Calculated properties

SrAg2Sn3 (No. 191) by DFT-PBEsol (remark: without LO-TO splitting) => maximum zone-center phonon frequency (no LO-TO splitting) 173 1/cm
MnAsO4 (No. 14) by r2SCAN+U => As–O nearest-neighbor distance 1.68 Å, Mn–O nearest-neighbor distance 1.87 Å
shimazakiite-4O (Ca2B2O5) by DFT-r2SCAN (remark: signs depend on the cell's orientation) => ionic contribution to the clamped EO tensor element r52 -0.01 pm/V, ionic contribution to the clamped EO tensor element r63 0.02 pm/V, ionic contribution to the clamped EO tensor element r41 0.03 pm/V
Sc4MgNi (F-43m) by DFT-r2SCAN (remark: metallic, and in good metals electrons carry most of the heat) => B/G 2.82, longitudinal acoustic velocity 5.39 km s⁻¹, shear sound velocity 2.64 km s⁻¹, average sound speed v_avg 2.97 km s⁻¹, θ_Debye 318 K, amorphous limit of the lattice thermal conductivity 0.77 W/m·K
Cu2HgGeTe3S (No. 8), evaluated at temperature T = 300 K by r2SCAN+rVV10 => 50% quantile of the κL-weighted phonon frequency distribution for a 100 nm grain size 41 1/cm, 90% quantile of the κL-weighted phonon frequency distribution for a 100 nm grain size 91 1/cm
NaSc(SO4)2 (001) surface (No. 12) by band alignment in G0W0 (on r2SCAN's bands) => ionisation energy of the most stable surface (G₀W₀) 8.46 eV, surface electron affinity from one-shot GW 0.29 eV
CaRhN (No. 131), Ir_Rh, 1 in every 8 substituted by AM05 => density of electronic states g(E) within roughly 0.4 eV on either side of the Fermi level 0.410 states/eV per atom
Rb2Zn3S4 (No. 72) by DFT-r2SCAN => energy above the convex hull 0.0 meV per atom, atomization energy per atom 3.13 eV atom⁻¹, D_calc 3.81 g/cc
Ca2MgSnN (P4/mmm) by DFT-r2SCAN => stiffness coefficient c11 110 GPa, stiffness coefficient c12 17.7 GPa, stiffness coefficient c13 48.2 GPa, stiffness coefficient c33 128 GPa, stiffness coefficient c44 66.6 GPa, stiffness coefficient c66 34.5 GPa
Cu4ZnAl (No. 12) by DFT-r2SCAN (remark: doubtful: it relaxed to a cell whose proportions differ from the given one's by over 8%) => wavenumber of the lowest-lying optical phonon at the Brillouin zone centre (negative if imaginary) 109.8 1/cm
rutile SnO2, +2% (100) biaxial strain by TASK => theoretical energy gap 2.5 eV [experimental value: unstrained SnO2 (P42/mnm): band gap = 3.6 eV (300 K, optical)]
Na3Ca2US6 (No. 12) by DFT-r2SCAN => me* 8.70 mₑ
Cu2ZnSnS4 (Ama2) by DFT-PBEsol => heat of formation -0.5 eV atom⁻¹ [experimental value: Cu2ZnSnS4 (I-4): formation enthalpy = -468 kJ/mol (at 298 K, by reaction calorimetry from simple sulphides)]
Ba2PtSi (No. 160) by r2SCAN+rVV10 => heat of formation -0.7 eV atom⁻¹
Zr6PtSb2 (P-62m) by DFT-PBEsol (remark: without LO-TO splitting) => maximum zone-center phonon frequency (no LO-TO splitting) 225 1/cm
YNiRh (No. 74) by DFT-r2SCAN => R(450 nm) 57 %, R(550 nm) 58 %, R(633 nm) 57 %, R(650 nm) 57 %